Computed values

Within r2SCANh, MnPSe3 [R-3, no. 148] is found to have a spin moment of manganese of 4.49 Bohr magnetons. Experimentally, MnPSe3 (R-3) has an ordered moment of 4.67 μB (for Mn, give or take 0.15, at 15 K, by neutron total scattering, on a powder).